Fe3LiCs2F12 [R-3m] by r²SCAN+U → Curie-Weiss temperature θCW -257 K
K2Mn(SeO3)2 [R-3m] by r²SCAN+U → Curie-Weiss temperature θCW -29 K [expt.: Curie-Weiss temperature = -25.7 K (along c, from the magnetic susceptibility, on a single crystal)]
IrMnCaP2 [I-4m2] by r2SCAN meta-GGA → Curie-Weiss temperature θCW -396 K
CrMgTlF6 [Ima2] by r²SCAN+U → Curie-Weiss temperature θCW -1.2 K
V2NaO5 [Pmn21] by r²SCAN+U → Curie-Weiss temperature θCW -45 K
Fe2O2F5 [Imma] by r²SCAN+U (remark: Some of its fitted couplings may be false, so none of these values can be relied on) → Curie-Weiss temperature θCW -694 K
γ-manganese monosulfide [P63mc] by r2SCAN meta-GGA → Curie-Weiss temperature θCW -937 K [expt.: Curie-Weiss temperature = -938 K (γ)]
Pt3Eu2Si5 [Ibam] by r²SCAN+U → Curie-Weiss temperature θCW -34 K
PdSbO4 [P2/c] by r2SCAN meta-GGA → Curie-Weiss temperature θCW -52 K
RuMnCr [Imma] by r2SCAN meta-GGA → Curie-Weiss temperature θCW -1400 K
Ag2YF6 [C2/m] by r2SCAN meta-GGA → Curie-Weiss temperature θCW 326 K
AlInFeF6 [C2] by r²SCAN+U → Curie-Weiss temperature θCW -0.16 K
MoScBa2O6 [I4/mmm] by r²SCAN+U → Curie-Weiss temperature θCW -96 K
NiCoY2C [P4/mmm] by r2SCAN meta-GGA → Curie-Weiss temperature θCW -47 K
OsTl3Br7 [P1] by r²SCAN+rVV10 → Curie-Weiss temperature θCW -75 K
CrMo2B2 [P4/mbm] by r2SCAN meta-GGA → Curie-Weiss temperature θCW -117 K